First-principles data

DFT (r2SCAN) predicts that alpha-Zr2N2S has a vibrational entropy (50 K) of 4.0 J/(mol K), a vibrational entropy (100 K) of 21.0 J/(mol K), a vibrational entropy (200 K) of 62.0 J/(mol K), a vibrational entropy (298 K) of 97.5 J/(mol K), a vibrational entropy (600 K) of 173.0 J/(mol K) and a vibrational entropy (1000 K) of 234.0 J/(mol K). DFT (r2SCAN) predicts that Al2Ga4La (Immm, orthorhombic) has an energy above hull of 27 meV/atom, a cohesive energy of 3.59 eV/atom, a states at Fermi level of 0.13 per eV per atom, an unenhanced Sommerfeld coefficient of 2.10 mJ/(mol K²) and a density of 5.51 g/cm³. DFT (r2SCAN) predicts that palladium silicide (Pd2Si) (Pnma, orthorhombic) has an energy above hull of 0.0 meV/atom, a cohesive energy of 4.97 eV/atom, a states at Fermi level of 0.19 per eV per atom, an unenhanced Sommerfeld coefficient of 1.35 mJ/(mol K²) and a density of 9.39 g/cm³. In experiments on Pd2Si (P-62m), the Sommerfeld coefficient is 1.659 mJ/(mol K²) (low-temperature specific heat) and the density is 9.59 g/cm³. DFT (r2SCAN) predicts that Al6ZnNi5 (Cmmm, orthorhombic) has an energy above hull of 57 meV/atom, a cohesive energy of 4.41 eV/atom, a states at Fermi level of 0.29 per eV per atom, an unenhanced Sommerfeld coefficient of 8.3 mJ/(mol K²) and a density of 5.94 g/cm³. DFT (r2SCAN) predicts that Y3Ag3Au2 (P-62m) has an energy above hull of 38 meV/atom, a cohesive energy of 4.05 eV/atom, a states at Fermi level of 0.52 per eV per atom, an unenhanced Sommerfeld coefficient of 9.76 mJ/(mol K²), a density of 9.03 g/cm³ and a formation energy with spin-orbit coupling of -0.593 eV/atom. DFT (r2SCAN) predicts that V5MoCr6 (Cmmm) has an energy above hull of 66 meV/atom, a cohesive energy of 4.13 eV/atom, a states at Fermi level of 0.85 per eV per atom, an unenhanced Sommerfeld coefficient of 24.1 mJ/(mol K²) and a density of 7.10 g/cm³. DFT (PBEsol) gives D019 titanium trialuminide (TiAl3) a lowest optical phonon at the zone centre (negative if imaginary) of 144.7 cm⁻¹, a mean linear thermal expansion coefficient at 300 K of 11.86 10⁻⁶/K, a thermal expansion coefficient across the c axis at 300 K of 12.47 10⁻⁶/K, a thermal expansion coefficient along the c axis at 300 K of 10.65 10⁻⁶/K, a mean Grüneisen parameter at 300 K of 1.612 and a heat capacity at constant pressure at 300 K of 91.40 J/(mol K). In the lab, TiAl3 (I4/mmm) shows a linear thermal expansion coefficient of 13.5 10⁻⁶/K and a linear thermal expansion coefficient of 14 10⁻⁶/K. In the lab, TiAl3 (I4/mmm) shows a heat capacity of 98.38 J/(mol K) (298 K). DFT (r2SCAN) predicts that ordered AgGa0.5Al0.5 (Pmm2, orthorhombic) has an energy above hull of 37 meV/atom, a cohesive energy of 3.05 eV/atom, a states at Fermi level of 0.25 per eV per atom, an unenhanced Sommerfeld coefficient of 1.16 mJ/(mol K²) and a density of 7.82 g/cm³. first-order quasi-harmonic phonons in HSE06 (with r2SCAN's k-mesh correction) predicts that anatase hafnium oxide (HfO2) has a mean linear thermal expansion at 300 K by HSE06 of 1.9 10⁻⁶/K, a mean linear thermal expansion from 300 to 1000 K by HSE06 of 2.9 10⁻⁶/K, a mean Grüneisen parameter at 300 K by HSE06 of 0.48, a thermal pressure coefficient at 300 K by HSE06 of 1.07 MPa/K, a Reuss bulk modulus at 300 K by HSE06 of 191.0 GPa and a heat capacity at constant pressure at 300 K by HSE06 of 57.3 J/(mol K). Measurements on HfO2 (PbCl2 type, Pnma) find a bulk modulus of 340 GPa. Measurements on HfO2 (phase not stated) find a linear thermal expansion coefficient of 6.5 10⁻⁶/K (298 to 573 K, typical insulator ceramic) and a heat capacity of 60.3 J/(mol K) (298 K). DFT (r2SCAN) gives AlZn2Zr3 (P4/mmm, tetragonal) an energy above hull of 52 meV/atom, a cohesive energy of 4.29 eV/atom, a states at Fermi level of 0.66 per eV per atom, an unenhanced Sommerfeld coefficient of 9.30 mJ/(mol K²) and a density of 6.42 g/cm³. PBEsol+DMFT predicts that GeTi2SiSb2 (P-4m2) has an electronic heat capacity coefficient γ of 6.948 mJ/(mol K²). DFT (r2SCAN) gives TmPt3 (Pm-3m) (remark: 4f levels left out) an energy above hull of 0.0 meV/atom, a states at Fermi level of 0.72 per eV per atom, an unenhanced Sommerfeld coefficient of 6.84 mJ/(mol K²), a density of 18.77 g/cm³ and a formation energy with spin-orbit coupling of -1.137 eV/atom. As measured, TmPt3 (Pm-3m) has a formation enthalpy of -364.4 kJ/mol (powder, direct synthesis calorimetry). r2SCAN+rVV10 predicts that Y8GeAs3Te4 (R-3m, rhombohedral) has an energy above hull of 3 meV/atom, a cohesive energy of 5.33 eV/atom, a states at Fermi level of 0.34 per eV per atom, an unenhanced Sommerfeld coefficient of 13.0 mJ/(mol K²), a density of 5.88 g/cm³ and a formation energy with spin-orbit coupling of -1.697 eV/atom. PET-OMat, harmonic, at constant volume, on a structure that the potential relaxed and DFT didn't predicts that Cr2GaNaO4 (R3m, rhombohedral) has a harmonic heat capacity at 298 K by a learned potential of 155.2 J/(mol K). PBEsol+DMFT predicts that Al6Ag2NiMo (Amm2, orthorhombic) ([100] axis strained uniaxially by -2%) has an electronic heat capacity coefficient γ of 7.34 mJ/(mol K²). r2SCAN+rVV10 gives AgMgSnSe4 (Imma) an energy above hull of 98 meV/atom, a cohesive energy of 3.30 eV/atom, a states at Fermi level of 0.35 per eV per atom, an unenhanced Sommerfeld coefficient of 5.74 mJ/(mol K²), a density of 5.65 g/cm³ and a formation energy with spin-orbit coupling of -0.543 eV/atom. DFT (r2SCAN) gives ZrTi2Ni2Pd2As4 (Pm) an energy above hull of 12 meV/atom, a cohesive energy of 4.81 eV/atom, a states at Fermi level of 0.17 per eV per atom, an unenhanced Sommerfeld coefficient of 4.5 mJ/(mol K²) and a density of 7.65 g/cm³. DFT (r2SCAN) predicts that SiB3 (Imma) has a volume at 300 K of 10.30 Å³/atom, a density at 300 K of 2.44 g/cm³, a static bulk modulus of 162 GPa, a bulk modulus at 0 K of 157 GPa, a bulk modulus at 300 K of 157 GPa and a heat capacity at constant pressure at 300 K of 53.2 J/(mol K). In experiments on it, the density is 2.52 g/cm³ (orthorhombic). r2SCAN+rVV10 predicts that PuRbTeCl2 (Cmcm, orthorhombic) has an energy above hull of 59 meV/atom, a cohesive energy of 3.97 eV/atom, a states at Fermi level of 0.08 per eV per atom, an unenhanced Sommerfeld coefficient of 0.95 mJ/(mol K²), a density of 5.11 g/cm³ and a formation energy with spin-orbit coupling of -2.012 eV/atom. DFT (r2SCAN) predicts that Pt5Ba2B4 (C2/m, monoclinic) has an energy above hull of 45 meV/atom, a cohesive energy of 5.80 eV/atom, a states at Fermi level of 0.20 per eV per atom, an unenhanced Sommerfeld coefficient of 5.3 mJ/(mol K²), a density of 12.06 g/cm³ and a formation energy with spin-orbit coupling of -0.572 eV/atom. DFT (r2SCAN) gives PtNi5Co6 (Immm, orthorhombic) an energy above hull of 23 meV/atom, a cohesive energy of 4.81 eV/atom, a states at Fermi level of 0.66 per eV per atom, an unenhanced Sommerfeld coefficient of 18.7 mJ/(mol K²), a density of 10.49 g/cm³ and a formation energy with spin-orbit coupling of -0.031 eV/atom. DFT (r2SCAN) gives Ti4ZnGeC2 (P-6m2) an energy above hull of 53 meV/atom, a cohesive energy of 5.67 eV/atom, a states at Fermi level of 0.38 per eV per atom, an unenhanced Sommerfeld coefficient of 7.28 mJ/(mol K²) and a density of 5.44 g/cm³. PBEsol+DMFT predicts that Fe2Sb3 (R-3c, rhombohedral) ((0001) in-plane biaxial strain of -0.75%) has an electronic heat capacity coefficient γ of 17.550 mJ/(mol K²). DFT (r2SCAN) gives Ga3Y (Pm-3m, cubic) a lowest optical phonon at the zone centre (negative if imaginary) of 76.66 cm⁻¹, a mean linear thermal expansion coefficient at 300 K of 18.77 10⁻⁶/K, a mean Grüneisen parameter at 300 K of 1.955, a heat capacity at constant pressure at 300 K of 100.52 J/(mol K) and an entropy at 298.15 K of 157.68 J/(mol K).